Computed values

Calculations on La3Sn7 on BeTe(001) with r2SCAN with HSE06 band edges (remark: this method failed its lab check) yield an electron barrier height of 2.13 eV and a hole barrier height of 0.28 eV.
With r2SCAN+U, we obtain for FeSe2O5 in Pbcn, No. 60 a mean Bader atomic volume of iron of 9.9 Å³, a mean Bader atomic volume of selenium of 14.4 Å³ and a mean Bader atomic volume of oxygen of 14.5 Å³.
With r2SCAN + SOC, we obtain for holes in Zn3Sb4O6F6 in I-43m a Seebeck coefficient α for a doping density of 1e+18/cm³ at 900 K of 812 μV K⁻¹, a Seebeck coefficient α for a doping density of 1e+19/cm³ at 900 K of 614 μV K⁻¹, a Seebeck coefficient α for a doping density of 1e+20/cm³ at 900 K of 416 μV K⁻¹ and a Seebeck coefficient α for a doping density of 1e+21/cm³ at 900 K of 217 μV K⁻¹.
Calculations on scandium orthoborate in P21, No. 4 with r2SCAN meta-GGA yield a V/N of 9 A^3/atom. As measured, ScBO3 (R-3c) has a volume of 9.93 Å³/atom (diffraction).
Calculations on the InGaSb2(001) (P-4m2) [zincblende (100)]/AgInTe2(001) (I-42d) heterojunction, fit 4 with r2SCAN+rVV10 (remark: not checked against measurements) yield a VBO (InGaSb2 − AgInTe2) of 0.14 eV and a CBO (InGaSb2 − AgInTe2) of -0.39 eV.
With r2SCAN+rVV10, we obtain for Bi3AlS6 in Cmc21 an Al–S nearest-neighbor distance of 2.23 Å and a Bi–S nearest-neighbor distance of 2.70 Å.
With r2SCAN meta-GGA, we obtain for CaMg2In8 in C2/m a single-crystal elastic constant C44 of 13.4 GPa, a single-crystal elastic constant C55 of 12.8 GPa, a single-crystal elastic constant C66 of 18.7 GPa, a single-crystal elastic constant C15 of 0.0 GPa, a single-crystal elastic constant C25 of 2.9 GPa and a single-crystal elastic constant C35 of -2.8 GPa.
Calculations on LaCuO3 in R-3c (+2.4% uniaxial strain along [0001]) with r2SCAN meta-GGA yield an average lateral strain of -0.752 %.
Calculations on Bi5GaPd4 in C2/m, No. 12 with r2SCAN meta-GGA yield an average Bader charge of Pd of -0.52 e, an average Bader charge of Ga of 0.53 e and an average Bader charge of Bi of 0.31 e.
With r2SCAN meta-GGA, we obtain for Y2RhPtAl4 in Amm2 a B_0 of 99 GPa.
With r2SCAN+rVV10, we obtain for (ZrO2)0.543(HfO2)0.309(Lu2O3)0.064(TiO2)0.085 glass (remark: a learned potential made the glass; this method failed its lab check; its conductivities tend to be low) a κ_AF at 300 K of 0.907 W/(m·K) and a thermal diffusivity α at 300 K of 0.358 mm²/s.
Calculations on MnTiSc3P5 in R3m, No. 160 with r2SCAN+rVV10 yield a maximum magnetic moment on an individual atom of 3.40 μB, a J_s of 0.00 T, an abs(P(E_F)) of 0.00 % and an energetic preference for ferromagnetism over the lowest-lying alternative ordering of -93 meV per magnetic atom.
With HSE06's gap, shifted by Allen-Heine-Cardona theory (r2SCAN) and a learned potential's expansion (of a structure that only it relaxed), we obtain for ordered MgSe0.5S0.5 in P-4m2, No. 115 a band gap at 300 K using r2SCAN phonons of 3.41 eV.
Calculations on InZrHfSc in P4/nmm, No. 129 with r2SCAN meta-GGA yield a 5s orbital population per In atom (occupied states) of 1.1, an E_F-referenced center of mass of the occupied In 5s partial DOS of -6.16 eV, a 5p orbital population per In atom (occupied states) of 2.6 and an E_F-referenced center of mass of the occupied In 5p partial DOS of -2.32 eV.
Calculations on Rh2MgSb in P4/mmm, No. 123 with r2SCAN meta-GGA yield a reflection dip wavelength λ_dip of 540 nm and a reflectance at the dip minimum of 49 %.
With HSE06 hybrid DFT, we obtain for the N_O-Ti_Hf complex in zircon-type hafnium orthosilicate an acceptor level (−1/0) above E_v of 2.22 eV, an acceptor level (−1/0) below E_c of 5.02 eV, a double acceptor level (−2/−1) above E_v of 4.85 eV, a double acceptor level (−2/−1) below E_c of 2.39 eV, a triple acceptor level (−3/−2) above E_v of 7.08 eV and a triple acceptor level (−3/−2) below E_c of 0.16 eV.
With HSE06 hybrid DFT, we obtain for N_O in ordered Ba0.75Sr0.25O in Cmmm, No. 65 (4h position, fractional coordinates 0.26, 0, 0.5) an acceptor level (−1/0) above E_v of 2.05 eV and an acceptor level (−1/0) below E_c of 1.34 eV.
With r2SCAN+rVV10, we obtain for Cs2Gd2Se3S in P3m1 an average electron effective mass of 0.57 m_0.
Calculations on WNb2ZrP4 in Pmm2, No. 25 with PET-OMat-S (machine-learned potential) yield a softest optical mode frequency at q = 0 (negative if unstable) of 80.92 cm^-1.
With r2SCAN meta-GGA, we obtain for Cu4PdEr in F-43m, No. 216 an average Bader charge of Er of 1.61 e, an average Bader charge of Pd of -0.67 e and an average Bader charge of Cu of -0.23 e.
With r2SCAN+rVV10 with HSE06 band edges, we obtain for Se_S in Ta2Sb2S7 in Imm2, No. 44 (4d site at (0, 0.31, 0.18), at the chemical potential limit giving the lowest defect formation energy) a formation energy (E_F = E_g/2) of 0.15 eV.
With r2SCAN meta-GGA, we obtain for BiCu6Y12 in Im-3, No. 204 a V/N of 26 A^3/atom.
Calculations on the RbH(100) (Fm-3m)/ZnSb2O6(100) (P42/mnm) heterojunction with r2SCAN+rVV10 with HSE06 band edges yield a VBO (RbH − ZnSb2O6) of 2.99 eV and a CBO (RbH − ZnSb2O6) of 4.08 eV.
Calculations on calcia with time-dependent r2SCAN yield a main EELS peak energy (TDDFT) of 37.2 eV.
Calculations on W(110) (Im-3m) deposited on OsP2(001) (Pnnm) with r2SCAN+rVV10 yield a shortest film–substrate distance of 2.49 Å and a dipole-induced potential shift at the interface of -0.03 eV.
Calculations on GaLiP2Se6 in P-31c, No. 163 with r2SCAN+rVV10 yield a V/N of 23 A^3/atom.
With r2SCAN meta-GGA, we obtain for Y2CSe in P63/mmc, No. 194 an E_f of -1.4 eV atom⁻¹.
With r2SCAN meta-GGA, we obtain for Ir2LiSi in Fm-3m, No. 225 a crystal density of 14.51 g/cm3, a ΔE vs. competing phases of -181 meV atom⁻¹, an E_coh of 5.86 eV atom⁻¹ and a Fermi-level density of states of 0.20 per eV per atom.
With r2SCAN meta-GGA, we obtain for ZnRuHfSc in P4mm, No. 99 a V/N of 18 A^3/atom.
With r2SCAN+rVV10, we obtain for K2MgSn2S6 in C2/m an energy above the hull (EAH) of 0.0 meV atom⁻¹, an E_coh of 3.72 eV atom⁻¹, a crystal density of 3.26 g/cm3 and a SOC-corrected formation energy of -1.078 eV atom⁻¹.
Calculations on HgEu3STe3 in R3m, No. 160 (under biaxial strain of +1% in the (11-20) plane) with DFT (PBEsol) yield a strain perpendicular to the (11-20) plane of -0.964 %.
With r2SCAN+D3(BJ), we obtain for ordered Ga0.25Al0.75P0.5Sb0.5(0 1 0) surface in Cm, No. 8 (thickness t = 8.2 Å) a surface electron affinity (EA) of 4.1 eV.